DFT results

CdBaLi₂As₂ (space group P3m1) was studied in DFT (r2SCAN), where its E_form equals -0.9 eV atom⁻¹.
ordered Sn₀.₆Ge₀.₄O₂ (space group P4₂/mnm) was studied in DFT (r2SCAN), where its ρ equals 6.69 g/cm^3, its decomposition energy (negative if stable) equals 41 meV per atom and its E_coh per atom equals 4.87 eV atom⁻¹.
Within r2SCAN+D3(BJ), Sn₄S₃Se₄Te (space group P3m1) (+1.5% uniaxial strain along [0001]) is found to have an average Poisson strain of -0.105 %.
Within r2SCAN+U, CaFeSi2O6 (space group C2/c) is found to have a calculated VBM–CBM gap of 3.1 eV.
Within DFT (PBEsol), Ca₄S₃O (space group Pm3̄m) is found to have an E_form of -2.2 eV atom⁻¹.
SnPo (space group P-3m1) was studied in r2SCAN+rVV10, where its E_form equals -0.1 eV atom⁻¹.
AgTaO3 (space group Cc) was studied in DFT (r2SCAN), where its E_form equals -2.2 eV atom⁻¹.
SnKAs (space group P6₃mc) was studied in DFT (r2SCAN), where its V/N equals 32 Å^3/atom. As measured, it has a volume of 31.21 Å³/atom (diffraction).
Within PBEsol+DMFT at 600 K, ilmenite-type cobalt(II) titanate (double counting: following, kelvin: 600) is found to have a magnetic-ion character at the poorer band edge in DMFT, set to 0 if gapless or if a wide band determines the gap of 8 % and a site-averaged persistent magnetic moment μ_Co in DMFT of 2.9 μB.
Pt–Ir–Pt(111) was studied in VASP (RPBE), where its d-band centroid equals -2.29 eV, its energy of the most favorable exchange with the second layer equals 0.29 eV, its residual of OH from the linear scaling relationship (LSR) equals 0.08 eV and its ORR overpotential equals 0.684 V.
Within GW (G0W0 from PBE), 2H-tin disulfide (-1% biaxial strain in the (0001) plane) is found to have a calculated minimum direct energy gap of 2.598 eV. Measurements on unstrained SnS2 (CdI2 type (C6), P-3m1) find a smallest direct gap of 2.88 eV (direct transition, optical absorption).
NaDyO2 (space group C2/c) was studied in DFT (r2SCAN), where its ρ equals 6.67 g/cm^3 and its decomposition energy (negative if stable) equals -123 meV per atom.
Within DFT (r2SCAN), Sc₂O₂Te (space group P3̄m1) is found to have an E_form of -2.9 eV atom⁻¹.
Within DFT (r2SCAN), AlBe₄NaP₄ (space group I4̄m2) is found to have an optical permittivity ε_opt of 7.89.
Within r2SCAN+rVV10, Cd₄Mn₂Ba₃Sb₆ (space group C2/m) is found to have a net spin moment of 0.0 μB per atom.
Within MEAM (force field), L10 titanium aluminide (-1.5% biaxial strain in the (001) plane) is found to have a frequency of the lowest Γ-point optical mode (negative values denote imaginary frequencies) of 233.1 cm^-1.
Within DFT (r2SCAN), Be₂Co₆TaHfB₂ (space group P6/mmm) is found to have a V/N of 10 Å^3/atom.
Within DFT (r2SCAN), nickeline (NiAs) (space group P63/mmc) (+2% biaxial strain in the (10-10) plane, other dimensions held) is found to have a calculated VBM–CBM gap of 0.0 eV. When unstrained NiAs (niccolite, P63/mmc) is measured, the band gap is 0 eV (metallic, no gap).
Within DFT (r2SCAN), CdBa₂B₆O₁₂ (space group R3̄) is found to have a ρ of 4.18 g/cm^3, a decomposition energy (negative if stable) of -10 meV per atom and an E_coh per atom of 6.34 eV atom⁻¹.
zinc blende boron phosphide (space group F4̄3m) (at 3 GPa) was studied in DFT (PBEsol), where its V/N equals 11 Å^3/atom. When BP (F-43m) at ambient pressure is measured, the volume is 11.68 Å³/atom (diffraction).
Sn₃CdPb₂Te₆ (space group P4/mmm) (-0.5% uniaxial strain along [110]) was studied in DFT (PBEsol), where its average Poisson strain equals 0.031 %.
Within DFT (PBEsol), B2 ScAg (space group Pm-3m) (remark: doubtful) is found to have a G_VRH of 36.31 GPa, a polycrystalline Young's modulus (Hill) of 96.22 GPa, an isotropic Poisson ratio (VRH) of 0.325, a longitudinal wave velocity of the polycrystalline aggregate of 4.624 km/s, a speed of sound (shear waves, polycrystal) of 2.355 km/s and a θD from elastic constants of 292.5 K.
NiFe2F7 (space group C2) was studied in r2SCAN+U, where its maximum local moment m_max equals 4.02 μB, its magnetization equals 0.69 T and its min(E_non-FM) − EFM equals -36 meV per magnetic atom.
Within DFT (PBE), a (111) film of cobalt (about 8 Å thick, with Rh for the outermost Co) is found to have a work function φ of 5.1 eV.